Simulation summary

Task: estimate the r2SCAN result for GdYbAgS3 (C2/m).
Answer: electrons per atom (filled shells, Ag 4d) 9.8, band centre from the Fermi level (filled shells, Ag 4d) -5.02 eV, electrons per atom (filled shells, Gd 5d) 1.9, electrons per atom (filled shells, Gd 4f) 7.1, band centre from the Fermi level (filled shells, Gd 4f) -6.08 eV and electrons per atom (filled shells, Yb 5d) 1.5

Task: estimate the HSE06 result for the orthorhombic HfPdSb (010) surface (Pnma) (6.5 Å film).
Answer: work function 4.18 eV

Task: estimate the r2SCAN result for Co2Ir3NiAl6 (Pm) (on the lattice of Co2Cu3NiAl6).
Answer: mean distance to the nearest neighbour 2.460 Å and mean distance from the Ir site to its 14 nearest neighbours 2.692 Å

Task: estimate the r²SCAN with HSE06 band edges result for Tm on Cu's site in Cu2ZnSiS4 (Pmn21) (in the growth that favours it most).
Answer: formation energy with Fermi level in mid gap 3.55 eV

Q: What does r2SCAN give for orthorhombic Sc3VO7 (C2221) (remark: has imaginary modes)?
A: The electronic permittivity is 5.80, the refractive index is 2.41, the birefringence is 0.065, the reflectance below the gap is 0.171, the electronic polarisability is 17.6 Å³ per formula unit and the highest polar longitudinal frequency is 906 cm-1.

Q: What does r2SCAN give for monoclinic SrInAl (C2/m)?
A: The mean interband ε2 from 800 to 2500 nm is 26.

Q: What does r2SCAN give for trigonal Ba6Ru3O12Cl2 (P-3m1)?
A: The mean electron mass is 12.00 m_e.

Task: estimate the r2SCAN result for B20 manganese monosilicide (P213) (+2.25% biaxial strain in the (001) plane).
Answer: lowest optical phonon at the zone centre (negative if imaginary) 180.4 cm⁻¹

Q: What does r²SCAN+rVV10 give for monoclinic LaAgMgTe3 (P21/m)?
A: The volume is 28.7 Å³/atom.

Task: estimate the r2SCAN result for monoclinic Na5LiO6 (Cm).
Answer: mean distance from Li to its 5 nearest neighbours 2.107 Å and mean distance from Na to its 5 nearest neighbours 2.334 Å

Task: estimate the r2SCAN result for tetragonal Sc5Pd4Ag (P4/mmm).
Answer: states at the Fermi level per eV per atom of its element (Sc 3d) 0.76, states at the Fermi level per eV per atom of its element (Pd 4d) 0.21 and states at the Fermi level per eV per atom of its element (Ag 4d) 0.063

Q: What does r2SCAN give for orthorhombic TaW2B4 (Immm) (remark: metallic, and in good metals electrons carry most of the heat)?
A: The bulk over shear modulus is 1.57, the longitudinal sound speed is 6.67 km/s, the transverse sound speed is 3.91 km/s, the mean sound speed is 4.34 km/s, the Debye temperature is 604 K and the minimum lattice thermal conductivity is 1.8 W/(m K).

Task: estimate the HISS result for monoclinic K2NiF2Br2 (C2/m).
Answer: lowest optical phonon at the zone centre (negative if imaginary) 68.20 cm⁻¹

Q: What does HSE06 with spin–orbit coupling give for electrons as charge carriers in orthorhombic BaHgS2 (Pmc21)?
A: The highest power factor over relaxation time (300 K) is 2.7 ×10¹⁰ W/(m K² s), the highest power factor over relaxation time (600 K) is 6.8 ×10¹⁰ W/(m K² s) and the highest power factor over relaxation time (900 K) is 11 ×10¹⁰ W/(m K² s).

Task: estimate the r2SCAN result for monoclinic Cu2CdSnSeS3 (Cm).
Answer: gap slope with pressure 37.9 meV/GPa, calculated gap slope with log volume -2.61 eV, calculated least direct gap slope with log volume -2.61 eV and hydrostatic bulk modulus 68.7 GPa

Task: estimate the r2SCAN result for tetragonal NiGa2 (I4/mmm).
Answer: volume 14.8 Å³/atom

Task: estimate the HSE06 with spin–orbit coupling result for mobile holes (h⁺) in tetragonal Ba3In2O5Te (P4/mmm).
Answer: highest power factor over relaxation time (with a coefficient of at least 100 microvolt per K, 300 K) 4.4 ×10¹⁰ W/(m K² s)

Q: What does r2SCAN give for the orthorhombic Sc2SbSe (100) surface (Pnma) (SbSe-terminated, with Sc beneath)?
A: The work function is 4.18 eV.

Task: estimate the r2SCAN result for triclinic Ba2CrN3 (P-1).
Answer: electron Frohlich coupling 1.90, electron polaron binding 74 meV, electron polaron mass 1.4 m_e and mean longitudinal polar phonon 38 meV

Q: What does r2SCAN give for monoclinic Ca2Ir2Zn (C2/c)?
A: The site moments (Ir) is 0.31 μB.

Task: estimate the r²SCAN with HSE06 band edges result for interstitial Th in ThOSe (P4/nmm) (in the growth that favours it most) (remark: further charges may be stable).
Answer: formation energy with Fermi level in mid gap 5.50 eV

Task: estimate the PBEsol result for chalcostibite copper antimony disulfide (Pnma) (+0.5% uniaxial strain along [001]).
Answer: lowest optical phonon at the zone centre (negative if imaginary) 31.07 cm⁻¹, mean lattice thermal conductivity at 300 K 3.300 W/(m K) and mean lattice thermal conductivity at 300 K with a single isotope of each element 3.312 W/(m K)
Experimentally, unstrained CuSbS2 (Pnma) has a thermal conductivity of 1.5 W/(m K) (300 K).

Task: estimate the SCAN+rVV10 result for Ca4NiO6 (R-3c).
Answer: volume 12.0 Å³/atom

Q: What does r²SCAN+rVV10 with HSE06 band edges give for a ScAl3N4(010) [wurtzite (11-20)]/SiGe(110) junction?
A: The valence offset (film less substrate) is -2.81 eV and the conduction offset (film less substrate) is 1.22 eV.

Q: What does r²SCAN+rVV10 give for the Ag3Sn(001)/Cu2CdGeTe4(001) interface?
A: The shortest distance across is 2.60 Å and the interface dipole is -0.06 eV.

Q: What does r²SCAN with HSE06 band edges give for a substitutional Sn impurity at the Sb site in half-Heusler ScNiSb (in the growth that favours it most) (remark: Its formation energy is below zero at every Fermi level, so either the crystal takes up this defect in bulk, or a competing phase that would limit it isn't listed)?
A: The formation energy with Fermi level in mid gap is -0.45 eV.

Task: estimate the LDA result for Pd substituting for Li (site 1 of 3) in beta-Li3TaO4 (C2/c) (1 in 12).
Answer: calculated gap between filled and empty levels 0.285 eV

Q: What does rev-vdW-DF2 give for Mg substituting for Al in Al6Ge5 (R-3c) (1 in 24) (remark: doubtful: it includes the strain energy of another functional's geometry)?
A: The substitution energy is 0.23 eV.

Task: estimate the r2SCAN result for tetragonal Cs2Al2GeSi (P4mm).
Answer: colour CIELAB (L*) 69, colour CIELAB (a*) -1, colour CIELAB (b*) -9 and colour CIELAB (C*) 9

Task: estimate the r2SCAN result for rhombohedral Ti2Pt2GeSi (R3m) (remark: without LO-TO splitting).
Answer: top optical phonon 337 cm-1

Task: estimate the r2SCAN result for monoclinic Mg2C3 (magnesium sesquicarbide) (C2/m).
Answer: volume 10.8 Å³/atom

Task: estimate the r²SCAN+U result for monoclinic VPO4·2H2O (P21/c).
Answer: energy of formation -1.85 eV/atom